DFT results

| Compound | Symmetry | Case | Method | Remark | Result | lab value |
|---|---|---|---|---|---|---|
| LiSr₂SiO₄F | P2₁/m | - | HSE06 hybrid DFT | - | high-frequency dielectric constant 2.81; index of refraction 1.68; birefringence 0.035; sub-bandgap reflectance 0.064; electronic part of the polarisability (α_el) 10.2 Å³ per formula unit | - |
| Mg₂HgZnTe₄ | Cm | - | DFT (PBEsol) | - | ρ_calc 5.324 g/cm^3; avg. NN distance r_NN 2.711 Å; lattice constant a 16.66 Å; lattice constant b 4.489 Å; cell parameter along the c axis 7.771 Å; β angle of the conventional unit cell 117.7 ° | - |
| SrPt₂Sn₂ | C2/m | - | r2SCAN meta-GGA | - | Fermi-level density of states 0.33 per eV per atom | - |
| La₂NiPdGe₂ | P-6m2 | - | r2SCAN meta-GGA | - | size of the Ni NMR quadrupolar coupling C_Q 12.6 MHz; highest Ni NQR frequency 6.30 MHz; palladium electric field gradient (V_zz) 10.1 ×10²¹ V/m²; η_Q(Pd) 0.00; size of the Pd NMR quadrupolar coupling C_Q 161 MHz; highest Pd NQR frequency 48.3 MHz | - |
| Mn₂₃B₃C₃ | R3m | - | r2SCAN meta-GGA | - | average volume per atom 11 Å³/atom | - |
| CuBr₂·4H₂O | P2₁/c | - | r²SCAN+rVV10 | - | formation energy relative to the convex hull 0.0 meV atom⁻¹; cohesive energy per atom 3.42 eV atom⁻¹; ρ_calc 2.95 g/cm^3 | - |
| CaCoN | P4₂/mmc | double counting: fixed, bands: r2scan, kelvin: 600, wavelength: 5000 | r²SCAN+DMFT at 600 K with no U on the anions and a fixed double counting, paramagnetic, from the conductivity under 0.5 eV | as a metal, which may be false | DMFT plasma frequency from the optical conductivity below 0.5 eV 4.02 eV | - |
| La4AgSnO | Cmcm | - | r2SCAN meta-GGA | - | CIELAB lightness L* 73; CIE a* 1; colour coordinate b* 3; C*_ab 4 | - |
| Bi₂TeSe₆ | C2 | - | r²SCAN+rVV10 | - | formation energy from the elements -0.2 eV atom⁻¹ | - |
| Cu₃PSe₂S₂ | Pmn2₁ | - | r2SCAN meta-GGA | - | maximum phonon frequency 439 cm^-1; highest LO phonon frequency at Γ 434 cm^-1; first moment of the normalized phonon density of states 194 cm^-1; Debye temperature θ_D from the average phonon frequency 373 K; width of the widest forbidden frequency range between phonon bands 66 cm^-1; ZPE 36.1 meV atom⁻¹ | - |
| MoCr₃Ga₂C₂ | P3m1 | - | r2SCAN meta-GGA | - | site-projected magnetic moment of Mo -0.07 μ_B | - |
| Co₅Al₄Si | P4/mmm | - | r2SCAN meta-GGA | - | formation energy from the elements -0.5 eV atom⁻¹ | - |
| cubic C (110) covered by GdNbO₄ (010) | - | - | r²SCAN+rVV10 with HSE06 band edges | 4f levels left out | valence band offset E_v(GdNbO₄) − E_v(C) -2.29 eV; conduction band offset E_c(GdNbO₄) − E_c(C) -2.40 eV | - |
| Th₂Au | I4/mcm | - | r2SCAN meta-GGA | - | C11 137 GPa; C12 73.0 GPa; C13 64.2 GPa; C33 95.5 GPa; C44 30.8 GPa; C66 12.7 GPa | - |
| Nb₆GaPt | Pm-3 | - | LDA (VWN) | - | electronic density of states near the Fermi level (within about 0.4 eV) 1.182 states/eV per atom | - |
| SiF4 | I-43m | - | DFT-LDA | - | average volume per atom 13 Å³/atom | volume 15.83 Å³/atom (diffraction) |
| YCoNi₂ | R-3m | - | r2SCAN meta-GGA | - | electron occupation of the 4d subshell per yttrium atom 2.3; occupied Y 4d band center relative to the Fermi level -2.68 eV; electron occupation of the 3d subshell per cobalt atom 7.8; occupied Co 3d band center relative to the Fermi level -2.46 eV; electron occupation of the 3d subshell per nickel atom 8.8; occupied Ni 3d band center relative to the Fermi level -2.21 eV | - |
| Ag₃SbSe₄ | Pmn2₁ | antimony on the selenium site (Sb_Se), 4b position, fractional coordinates 0.25, 0.62, 0.5, optimal growth conditions for forming the defect | r²SCAN+rVV10 with HSE06 band edges | - | ΔH_f (E_F = E_VBM + E_g/2) 1.51 eV | - |
| Zn₂CoF₆ | C2 | - | r²SCAN+U | - | ρ_calc 4.37 g/cm^3; formation energy with respect to competing phases 53 meV atom⁻¹ | - |
| Cu₂Ge | Fm-3m | - | SevenNet-0 (machine-learned potential) | - | average volume per atom 15 Å³/atom | - |
| Sr6MgIn | I4/mmm | - | r2SCAN meta-GGA | - | G 11.2 GPa; elastic modulus (E) 27.6 GPa; Poisson's ratio ν 0.22; ρ_calc 3.04 g/cm^3; bulk modulus 16.7 GPa; universal anisotropy index A^U 0.58 | - |
| KNaCuCl₃ | Cmcm | - | r2SCAN meta-GGA | - | potassium electric field gradient (V_zz) -0.147 ×10²¹ V/m²; η_Q(K) 0.86; size of the K NMR quadrupolar coupling C_Q 0.214 MHz; highest K NQR frequency 0.119 MHz; sodium electric field gradient (V_zz) 0.156 ×10²¹ V/m²; η_Q(Na) 0.43 | - |
| MoCu₅ | P-62m | - | DFT (PBEsol) | - | bulk modulus K 187 GPa | - |
| Ba₃Au₄In₇ | C2/m | - | r2SCAN meta-GGA | - | bulk modulus K 51 GPa | - |
| Sc5Sb4Te | I4/m | - | r²SCAN+rVV10 | - | Fermi-level density of states 0.26 per eV per atom | - |
| Co₃Ga₇ | Im-3m | - | r2SCAN meta-GGA | - | magnetic moment per atom 0.0 μB per atom | - |
| Sr₂BN₂Cl | Pnma | - | r2SCAN meta-GGA | without LO-TO splitting | highest-frequency Γ mode without LO–TO splitting 1762 cm^-1 | - |
| CuNiCoF6 | C2/c | - | r²SCAN+U | - | formation energy relative to the convex hull 48 meV atom⁻¹; ρ_calc 4.85 g/cm^3 | - |
| RbNaS(100) surface | P4/nmm | top layer RbNaS, then RbNaS, from the bulk band edges | r²SCAN+rVV10 | - | valence band maximum below the vacuum level 4.0 eV | - |
| PbCrSeO₆ | C2 | - | r²SCAN shifted to the HSE06 gap | - | refractive index n (λ → ∞) 2.29; high-frequency dielectric constant 5.27; index of refraction at 589 nm 2.38; long-wavelength birefringence 0.178; optical anisotropy Δn (589 nm) 0.190; absorption threshold for vertical transitions at α = 1 μm⁻¹ 2.02 eV | - |
| LaNbVO6 | C2 | - | r²SCAN+U | - | effective mass m_n* for electrons 16° away from [101] 12 m_e; m_e*[010] 17 m_e; effective mass m_n* for electrons 15° away from [10−1] 32 m_e | - |
| Na3LiPb2O6 | C2/m | at 300 K | r2SCAN meta-GGA | - | median mean free path of heat-carrying phonons 21 nm; median speed of heat-carrying phonons 2.7 km s⁻¹; median heat-carrier lifetime 6.7 ps | - |